composition	unit cell volume (measured) [Å³]
BiClO (P4/nmm, Z = 2, 293 K, diffraction)	110.9
H7C2SNO3 (P21/c, Z = 4, 296 K, diffraction)	486.3
NdZn2 (Imma, Z = 4, diffraction)	257.3
Sc (hcp (A3), P63/mmc, 2 atoms per cell)	49.81
MgCu2SiS4 (Pmn21, 16 atoms per cell, 293 K, diffraction)	301.3
Mg5TaB3O12 (Pnma, Z = 4, diffraction)	825.4
ZrV2O7 (Pa-3, Z = 4, 300 K, synchrotron X-ray powder diffraction)	676.6
Pd (Fm-3m, 4 atoms per cell)	58.46
Al3Zr (L1_2, Pm-3m, Z = 1, precipitate in Al-Li alloys)	66.43
Ba4PtO6 (K4CdCl6 type, R-3c, hexagonal axes, 66 atoms per cell)	1139
Co (hcp, P63/mmc, 2 atoms per cell, 298 K)	22.32
BaAl2O4 (P6322, 14 atoms per cell, diffraction)	208.3